## Sr (R-3m, no. 166)
r²SCAN results
energy above hull: 0.0 meV/atom
cohesive energy: 1.82 eV/atom
states at Fermi level: 0.99 per eV per atom
unenhanced Sommerfeld coefficient: 2.34 mJ/(mol K²)
density: 2.57 g/cm³
expt.: Sr (Fm-3m): cohesive energy 39.1 kcal/mol (298 K), Sommerfeld coefficient 3.6 mJ/(mol K²) (from the heat capacity); Sr (fcc, Fm-3m): density 2.58 g/cm³ (298 K, marked uncertain)

## Mg4Al3 (P6/mmm)
r²SCAN results
energy above hull: 39 meV/atom
cohesive energy: 2.50 eV/atom
states at Fermi level: 0.43 per eV per atom
unenhanced Sommerfeld coefficient: 7.14 mJ/(mol K²)
density: 2.13 g/cm³
expt.: Mg4Al3 (phase not stated): density 2.15 g/cm³

## RhInGa2 (Cmcm, no. 63)
r²SCAN results
energy above hull: 11 meV/atom
cohesive energy: 3.80 eV/atom
states at Fermi level: 0.29 per eV per atom
unenhanced Sommerfeld coefficient: 2.72 mJ/(mol K²)
density: 8.58 g/cm³

## MgAg12In6 (R-3)
r²SCAN results
energy above hull: 51 meV/atom
cohesive energy: 2.69 eV/atom
states at Fermi level: 0.32 per eV per atom
unenhanced Sommerfeld coefficient: 14.4 mJ/(mol K²)
density: 8.77 g/cm³

## Y2ScRh5Si2 (P4/mbm, no. 127)
r²SCAN results
energy above hull: 35 meV/atom
cohesive energy: 5.94 eV/atom
states at Fermi level: 0.28 per eV per atom
unenhanced Sommerfeld coefficient: 6.5 mJ/(mol K²)
density: 7.87 g/cm³

## CuMnNp2O8 (Cmmm, no. 65)
r²SCAN results
energy above hull: 76 meV/atom
cohesive energy: 5.70 eV/atom
states at Fermi level: 0.17 per eV per atom
unenhanced Sommerfeld coefficient: 4.8 mJ/(mol K²)
density: 8.22 g/cm³
formation energy with spin-orbit coupling: -2.522 eV/atom

## Sc3MoMn8 (P1, no. 1)
r²SCAN results
energy above hull: 62 meV/atom
cohesive energy: 3.68 eV/atom
states at Fermi level: 0.78 per eV per atom
unenhanced Sommerfeld coefficient: 22.1 mJ/(mol K²)
density: 5.79 g/cm³

## La2NiAu3Sn4 (P-4m2, no. 115)
r²SCAN results
energy above hull: 55 meV/atom
cohesive energy: 4.20 eV/atom
states at Fermi level: 0.49 per eV per atom
unenhanced Sommerfeld coefficient: 11.5 mJ/(mol K²)
density: 9.87 g/cm³
formation energy with spin-orbit coupling: -0.629 eV/atom

## Ni2PdGe (P4/mmm)
r²SCAN results
energy above hull: 113 meV/atom
cohesive energy: 4.54 eV/atom
states at Fermi level: 0.45 per eV per atom
unenhanced Sommerfeld coefficient: 4.20 mJ/(mol K²)
density: 9.98 g/cm³

## Hf2FeCo2 (Immm, no. 71)
r²SCAN results
energy above hull: 126 meV/atom
cohesive energy: 5.60 eV/atom
states at Fermi level: 0.78 per eV per atom
unenhanced Sommerfeld coefficient: 9.20 mJ/(mol K²)
density: 11.63 g/cm³
formation energy with spin-orbit coupling: -0.235 eV/atom

## Ca2Pd3AgSb4 (P-4m2, no. 115)
r²SCAN results
energy above hull: 53 meV/atom
cohesive energy: 3.62 eV/atom
states at Fermi level: 0.31 per eV per atom
unenhanced Sommerfeld coefficient: 7.3 mJ/(mol K²)
density: 7.15 g/cm³
formation energy with spin-orbit coupling: -0.660 eV/atom

## Hf6GaSn (Pm-3)
r²SCAN results
energy above hull: 113 meV/atom
cohesive energy: 5.75 eV/atom
states at Fermi level: 0.86 per eV per atom
unenhanced Sommerfeld coefficient: 16.24 mJ/(mol K²)
density: 12.53 g/cm³
formation energy with spin-orbit coupling: -0.215 eV/atom